With DFT-r2SCAN, we obtain for Au2MnAl [P4/mmm] an atomic volume of 16.1 Å^3/atom. With SevenNet-l3i5 (machine-learned potential), we obtain for Zn4NiAgGa2 [P4/mmm] (remark: without LO-TO splitting) an ω$_{max}$(Γ) of 222 cm⁻¹. With DFT-PBEsol, we obtain for ZrFePt4 [F-43m] a DOS within ~0.2 eV of E$_{F}$ of 1.036 states/eV per atom, a spin polarization near E$_{F}$ of -65.01 % and a maximum site-projected spin moment of 3.033 Bohr magnetons. With r2SCAN shifted to the HSE06 gap, we obtain for SmO(OH) [P21/m] a refractive index along c* at a wavelength of 589 nm of 1.84, an index of refraction for b-polarized light (589 nm) of 1.90 and a n (E ∥ a, λ = 589 nm) of 1.90. With r2SCAN+rVV10, we obtain for Rb$_{3}$Mg$_{2}$NpSe$_{6}$ [C2/m] a heat of formation of -1.43 eV atom⁻¹. With DFT-r2SCAN, we obtain for Mo$_{9}$Se$_{11}$ [Cmcm] a heat of formation of -0.56 eV atom⁻¹. With r2SCAN+U, we obtain for Li7Ti5O12 [P1] an E$_{hull}$ of 8 meV atom⁻¹ and a ρ$_{calc}$ of 3.64 g/cm^3. Calculations on CaBiBS$_{4}$ [C2/m] with r2SCAN+rVV10 (remark: elastically unstable) yield an elastic constant C$_{44}$ of 0.6 GPa, an elastic constant C$_{55}$ of 18.5 GPa, an elastic constant C$_{66}$ of 2.7 GPa, an elastic constant C$_{15}$ of -8.9 GPa, an elastic constant C$_{25}$ of -1.0 GPa and an elastic constant C$_{35}$ of 11.5 GPa. Calculations on Zr2W3Al [R-3m] with SevenNet-0 (machine-learned potential) yield a compression modulus of 190 GPa. With DFT-HSE06, we obtain for niobium trisulfide-I [P$\bar{1}$] a theoretical band-gap energy of 1.09 eV. In the lab, NbS3 (P-1) shows a band gap of 1.0 eV (photoconduction edge). Calculations on K$_{4}$SrCd$_{3}$Bi$_{4}$ [I$\bar{4}$2m] with GW (G₀W₀@r2SCAN) yield a theoretical band-gap energy of 0.48 eV. With r2SCAN+rVV10, we obtain for HfP$_{2}$S$_{6}$ [R3] a modulus of rigidity of 15.0 GPa, a Young's modulus E of 36.6 GPa, a Poisson's ratio (μ) of 0.22, a ρ$_{calc}$ of 3.43 g/cm^3, a bulk modulus of 18.7 GPa and a Ranganathan–Ostoja-Starzewski anisotropy index of 2.6.